HSE06 hybrid DFT run on hexagonal MgB2, B 1s finished: binding energy relative to the Fermi level = 186.18 eV
HSE06 hybrid DFT run on potassium zinc hydride K3ZnH5 (space group I4/mcm) finished: calculated min. direct gap = 4.85 eV, calculated electronic band gap Eg with SOC included = 4.81 eV
r2SCAN meta-GGA run on B1 InAs finished: density = 6.866 g/cm³, mean nearest-neighbor separation = 2.842 angstrom, length of lattice vector a = 5.683 angstrom, ⟨dNN⟩ (As site, 6-fold coordination) = 2.842 angstrom [measured: InAs (F-43m): density 5.67 g/cm³]
PET-OMAD-S (machine-learned potential) run on LuScNb2Si2 (space group Ima2) finished: Debye temperature ΘD from the average sound velocity = 311.9 K
vdW-DF3-opt2 run on monoclinic TaTe2 (space group C2/m) finished: V/N = 26 Å3/atom [measured: volume 26.32 Å³/atom (diffraction)]
r2SCAN meta-GGA run on PbGaNbO5 (space group C2/c) finished: V/N = 14 Å3/atom
r²SCAN+U shifted to the HSE06 gap run on CaCr(CO3)2 (space group P-1) finished: long-wavelength refractive index = 1.69, high-frequency dielectric constant ε∞ = 2.86, index of refraction at 589 nm = 1.71, long-wavelength birefringence = 0.200, double refraction for 589 nm light = 0.213, Abbe number = 48
PET-OMat-S (machine-learned potential) run on Mn2GeSe4 (space group I-42m) (remark: doubtful: it relaxed to a cell whose proportions differ from the given one's by over 8%) finished: V/N = 27 Å3/atom [measured: Mn2GeSe4 (Pnma): volume 23.35 Å³/atom (diffraction)]
HSE06 with spin-orbit coupling run on hexagonal perovskite Ba5Nb4O15, r2SCAN-optimized structure finished: calculated Eg = 4.1 eV [measured: band gap 3.85 eV (layered perovskite)]
r2SCAN meta-GGA run on hafnium zirconium silicide HfZr3Si4 (space group Pm) finished: V/N = 17 Å3/atom
r2SCAN meta-GGA run on Cd2P3I (space group C2/c) finished: bulk modulus K = 52 GPa
r²SCAN with HSE06 band edges run on La2Sb on CdTe(001) (remark: this method failed its lab check) finished: Ec − EF at the interface = -0.34 eV, EF − Ev at the interface = 1.58 eV